DFT results

formula; symmetry; case; theory; remark; result; measured
triclinic HfNa2Si2O7; P-1, triclinic; missing hafnium atom (VHf), defect formation energy minimized over growth conditions; r2SCAN with HSE06 band edges; -; energy of formation for net charge -4 with the electron chemical potential at the VBM 17.02 eV; -
triclinic AuPd8Sr7F48; P-1, triclinic; -; hybrid DFT (HSE06); -; computed E_gap 2.56 eV; -
orthorhombic Y4As3Sb; Cmmm, orthorhombic; tellurium on the antimony site (TeSb), 1 in every 4 substituted; DFT (r2SCAN); -; density of states N(E) averaged over approximately E_F ± 0.4 eV 0.117 states/eV per atom; -
Cu2ZnI4; P-42m; -; hybrid DFT (HSE06); -; computed E_gap 2.75 eV; Cu2ZnI4 (I-42m): band gap = 3.1 eV (film, optical absorption)
tetragonal Ni4Co5; I4/mmm, tetragonal; -; DFT (PBEsol); -; ρ(300 K) 2.1 uOhm cm; -
tetragonal Co3Ru3MoTa; P-4m2, tetragonal; applied [100]–[001] shear of +0.75%; DFT (PBEsol); -; "density of states N(E) averaged over approximately E_F ± 0.2 eV 0.929 states/eV per atom; E_strained − E_unstrained 0.440 meV per atom; shearing stress (τ) 1.462 GPa"; -
orthorhombic Ru5Ta2Ge; Pbam, orthorhombic; -; DFT (r2SCAN); -; "absorption cross section per unit volume of a small sphere in water from 400 to 700 nm 6.2 μm²/μm³; absorption cross section per unit volume of a small sphere in water from 700 to 1350 nm 3.8 μm²/μm³"; -
monoclinic Co2CaBa4N4; P21/c, monoclinic; temperature: 300; DFT (r2SCAN); without scattering by spins; "κ_L along the highest-κ direction at room temperature (r2SCAN, BTE) 1.39 W m⁻¹ K⁻¹; isotopically pure average lattice thermal conductivity at room temperature (r2SCAN, BTE) 1.17 W m⁻¹ K⁻¹; lattice thermal conductivity κ_a at room temperature from r2SCAN BTE calculations 1.13 W m⁻¹ K⁻¹; phonon thermal conductivity along b at room temperature from r²SCAN Boltzmann transport calculations 1.01 W m⁻¹ K⁻¹; κ_ph ∥ c (300 K, BTE, r2SCAN) 1.38 W m⁻¹ K⁻¹"; -
SrMg2F6; P-31m; -; DFT (r2SCAN); -; "Froehlich coupling parameter of the electron polaron 4.49; E_b (electron polaron) 227 meV; electron polaron mass 1.7 m0; hole Fröhlich coupling constant 18.8; average ħω_LO 47 meV"; -
orthorhombic Cu2Ru; Immm, orthorhombic; -; DFT (PBEsol); without LO-TO splitting; top zone-centre optical mode 225 cm^-1; -
Th4Sb2AsP; P2/m; -; r2SCAN+rVV10; -; g(E_F) 0.41 per eV per atom; -
trigonal MgSiTeO6(10-12); P-31c, trigonal; 2 O termination above O; DFT (r2SCAN); -; surface energy per unit area 1.20 J/m²; -
CaScTiIr2; I-4m2; -; DFT (r2SCAN); -; "interband contribution to ε_2 at 0.5 eV 43; interband contribution to ε_2 at 0.75 eV 26; interband contribution to ε_2 at 1 eV 20; interband contribution to ε_2 at 1.25 eV 19; interband contribution to ε_2 at 1.5 eV 17; interband contribution to ε_2 at 2 eV 16"; -
monoclinic Bi6CoO16S2; C2, monoclinic; -; r2SCAN+U and HSE06; -; "max. thickness-shear k² 4.2 %; maximum e_31,f 0.38 C/m²; max. energy harvesting FoM 0.8 GPa"; -
Ru2Al3; I4/mmm; (101) surface, 12.0 Å film; DFT (LDA); -; density of states N(E) averaged over approximately E_F ± 0.2 eV 0.400 states/eV per atom; -
orthorhombic V3C2N; Immm, orthorhombic; -; hybrid DFT (HSE06); -; formation energy per atom -0.72 eV atom⁻¹; -